Within DFT (LDA), zinc-blende GaAs (F-43m) (-1.2% uniaxial strain along [110]) is found to have a mean atomic volume of 21.9 Å^3/atom. As measured, unstrained GaAs (F-43m) has a volume of 22.59 Å³/atom (diffraction).
hexagonal RbLiBeF₄ (P6₃, hexagonal) was studied in r2SCAN+rVV10, where its mean atomic volume equals 14.1 Å^3/atom.
Within DFT (r2SCAN), tetragonal ReMnAl₂ (P4mm, tetragonal) is found to have a mean atomic volume of 13.6 Å^3/atom.
InAlN2 (R3m) (-1% biaxial strain in the (0001) plane) was studied in PET-MAD-S 1.6 (machine-learned potential), where its mean atomic volume equals 12.7 Å^3/atom.
monoclinic Ni₅ZnB₄ (C2/m, monoclinic) was studied in DFT (PBE), where its mean atomic volume equals 8.9 Å^3/atom.
hexagonal Y₂O₃ (P3̄m1, trigonal) was studied in r2SCAN+rVV10, where its mean atomic volume equals 13.4 Å^3/atom. When Y2O3 (Ia-3) is measured, the volume is 14.81 Å³/atom (diffraction).
tetragonal NaCaP (P4/nmm, tetragonal) was studied in DFT (r2SCAN), where its mean atomic volume equals 22.8 Å^3/atom.
Within MACE-MPA-0 (machine-learned potential), tetragonal Ga₃PBi₂ (I4̄m2, tetragonal) is found to have a mean atomic volume of 28.4 Å^3/atom.
Within DFT (r2SCAN), monoclinic V₂Au₆AlC (P2/m, monoclinic) is found to have a mean atomic volume of 15.3 Å^3/atom.
trigonal GaAlNAs (P3m1, trigonal) was studied in MACE-MPA-0 (machine-learned potential), where its mean atomic volume equals 16.7 Å^3/atom.
orthorhombic SrZrO₃ (Cmcm, orthorhombic) was studied in DFT (r2SCAN), where its mean atomic volume equals 13.9 Å^3/atom. In experiments on SrZrO3 (Pnma), the volume is 13.79 Å³/atom (diffraction).
Within DFT (PBEsol), TlFe2S2 (I4/mmm) is found to have a mean atomic volume of 16.8 Å^3/atom.
Within DFT (r2SCAN), rhombohedral AgCrSe₂ (R3m, rhombohedral) is found to have a mean atomic volume of 20.4 Å^3/atom.
orthorhombic CaSn₄ (Cmmm, orthorhombic) was studied in DFT (r2SCAN), where its mean atomic volume equals 27.0 Å^3/atom.
rhombohedral Mn₆Be₇ (R3̄m, rhombohedral) was studied in DFT (r2SCAN), where its mean atomic volume equals 10.0 Å^3/atom.
Within DFT (r2SCAN), tetragonal NbRuPtTi (P4mm, tetragonal) is found to have a mean atomic volume of 15.5 Å^3/atom.
CdSiSe2S (C2/m) was studied in DFT (r2SCAN), where its mean atomic volume equals 26.5 Å^3/atom.
Within PET-OMat-S (machine-learned potential), rhombohedral NaBiS₂ (R3̄m, rhombohedral) is found to have a mean atomic volume of 24.4 Å^3/atom.
rhombohedral TlLuOS (R3̄m, rhombohedral) was studied in r2SCAN+rVV10, where its mean atomic volume equals 20.3 Å^3/atom.
triclinic AgV₂O₆ (P1̄, triclinic) was studied in r2SCAN+rVV10, where its mean atomic volume equals 11.4 Å^3/atom.
orthorhombic Hf₂Ge₃Te (Cmcm, orthorhombic) was studied in DFT (r2SCAN), where its mean atomic volume equals 20.8 Å^3/atom.
Within DFT (r2SCAN), trigonal KFeSc₂S₅ (P3m1, trigonal) is found to have a mean atomic volume of 21.3 Å^3/atom.
tetragonal YPd₂Si₂ (I4/mmm, tetragonal) was studied in DFT (PBE), where its mean atomic volume equals 17.2 Å^3/atom.
Within DFT (PBEsol), hexagonal Li₃CaHg₂ (P6/mmm, hexagonal) is found to have a mean atomic volume of 20.7 Å^3/atom.